Calculated properties

## hexagonal TbPdSb (P6_3/mmc)
DFT-r2SCAN results
plasma frequency: 1.83 eV
√⟨v_F²⟩: 2.81 ×10⁵ m/s
ρ0λ product: 58.3 ×10⁻¹⁶ Ω m²
lowest plasma frequency ωp: 1.24 eV
maximum plasma frequency: 2.06 eV
ρ × λ (best axis): 49.9 ×10⁻¹⁶ Ω m²

## RbK2PdF5 (P4/mbm), holes
HSE06+SOC results
remark: The holes are so heavy that they may hop rather than move in bands, which the calculation assumes
maximum PF/τ at 300 K: 6.0 ×10¹⁰ W/(m K² s)
maximum PF/τ at 600 K: 3.8 ×10¹⁰ W/(m K² s)
maximum PF/τ at 900 K: 2.8 ×10¹⁰ W/(m K² s)

## a-Ge42S33Se25
r2SCAN+rVV10 results
remark: a learned potential made the glass
mass per unit volume: 3.895 g/cm3
Young's modulus: 26.445 GPa
mean coordination number ⟨r⟩: 2.787
average bond length: 2.347 angstrom
formation energy E_f: -0.205 eV atom⁻¹

## tetragonal NH4WO3 (P-4m2)
DFT-r2SCAN results
E_f: -1.2 eV atom⁻¹

## orthorhombic MgB2C2 (Cmce), vacancy on the magnesium sublattice, crystallographic site 8f, atomic coordinates (0, 0.22, 0.49)
r2SCAN with HSE06 band edges results
(0/-) thermodynamic transition level above the valence band edge: 0.06 eV
(0/-) thermodynamic transition level below the conduction band edge: 1.83 eV
(-/2-) thermodynamic transition level above the valence band edge: 0.22 eV
(-/2-) thermodynamic transition level below the conduction band edge: 1.67 eV

## YMgAu4Ga2 (R-3m)
DFT-r2SCAN results
electric field gradient Vzz at Ga: 4.01 ×10²¹ V/m²
Ga quadrupolar asymmetry parameter ηQ: 0.00
Ga quadrupolar coupling constant CQ (absolute value): 16.6 MHz
highest nuclear quadrupole resonance frequency of gallium: 8.29 MHz

## triclinic RbMnCr2O8 (P-1)
r2SCAN+U results
nearest-neighbour bond length d(Cr–O): 1.60 angstrom
nearest-neighbour bond length d(Mn–O): 1.90 angstrom
nearest-neighbour bond length d(Rb–O): 2.91 angstrom

## Ba2Cu3O5 (Cmmm)
r2SCAN and HSE06 results
strongest infrared line wavenumber: 440 cm-1
IIR of the strongest band: 1301 km/mol
infrared intensity sum: 5995 km/mol
maximum polar LO phonon wavenumber: 667 cm-1

## monoclinic ordered Sn0.5Ge0.5F3 (C2/c)
DFT-HSE06 results
theoretical band gap: 5.9 eV

## orthorhombic Ta14WIr (Cmmm)
DFT-r2SCAN results
tantalum 5d occupation number per atom: 4.0
tantalum 5d band centre (filled states only, Fermi level at zero): -1.90 eV
tungsten 5d occupation number per atom: 5.1
tungsten 5d band centre (filled states only, Fermi level at zero): -2.05 eV
iridium 5d occupation number per atom: 7.8
iridium 5d band centre (filled states only, Fermi level at zero): -3.68 eV

## tetragonal Sc4WRu5 (P4/mmm)
DFT-r2SCAN results
worst-axis resistivity scaling figure of merit ρ0 × λ: 30.3 ×10⁻¹⁶ Ω m²

## trigonal KSrPuCl6 (P-31c)
r2SCAN+U results
E_f: -2.5 eV atom⁻¹

## monoclinic Rb2Zn3O4 (C2/c)
DFT-r2SCAN results
remark: without LO-TO splitting
top zone-centre optical mode: 615 cm-1

## monoclinic Ba2Ir2GaSn3 (Cm)
DFT-r2SCAN results
mean Bader charge on barium atoms: 1.24 e
mean Bader charge on iridium atoms: -1.44 e
mean Bader charge on gallium atoms: 0.18 e
mean Bader charge on tin atoms: 0.07 e

## tetragonal Y2Pt4AuGa3 (P-4m2)
DFT-r2SCAN results
yttrium 4d occupation number per atom: 1.9
yttrium 4d band centre (filled states only, Fermi level at zero): -2.98 eV
platinum 5d occupation number per atom: 9.0
platinum 5d band centre (filled states only, Fermi level at zero): -3.66 eV
gold 5d occupation number per atom: 9.6
gold 5d band centre (filled states only, Fermi level at zero): -4.85 eV

## Gd5Rh3 (P63/mcm)
DFT-r2SCAN results
normalized volume derivative of the magnetic moment, (V/M)(dM/dV): 0.04
B: 75.9 GPa

## orthorhombic ordered Cs1.5Na0.5Te (Ibam)
r2SCAN+rVV10 shifted to the HSE06 gap results
refractive index along the a axis at 589 nm: 2.20
refractive index along the b axis at 589 nm: 2.15
refractive index along the c axis at 589 nm: 2.13

## L12-ordered CoPt3, -1% axial strain in the [001] direction
MS-PBEl results
theoretical band gap: 0.0 eV

## orthorhombic ordered Ba0.5Sr0.5Zn5 (Pmmm)
DFT-r2SCAN results
average volume of barium atoms by Bader partitioning: 25.7 Å^3
average volume of strontium atoms by Bader partitioning: 18.9 Å^3
average volume of zinc atoms by Bader partitioning: 18.3 Å^3

## tetragonal ScSnTe (P4/nmm)
r2SCAN+rVV10 results
E_f: -0.9 eV atom⁻¹

## orthorhombic LaNi2Si (Cmcm)
DFT-r2SCAN results
spectral extent of optical hyperbolicity: 0.00 eV
mean imaginary part of the interband dielectric function from 800 to 2500 nm: 32

## orthorhombic Pt3Al (Cmmm)
DFT (LDA) results
E_f: -0.6 eV atom⁻¹
observed: Pt3Al (P4/mbm): formation enthalpy = -280 kJ/mol (quoted from the de Boer 1988 and Pretorius 1991 compilations)

## orthorhombic Sc2CrIrO8 (Cmmm)
DFT-r2SCAN results
elastic tensor component C44: 61.4 GPa
elastic tensor component C55: 147 GPa
elastic tensor component C66: 33.8 GPa

## monoclinic Ta2Nb4In3C3 (C2/c)
DFT-r2SCAN results
average volume per atom: 16 Å^3/atom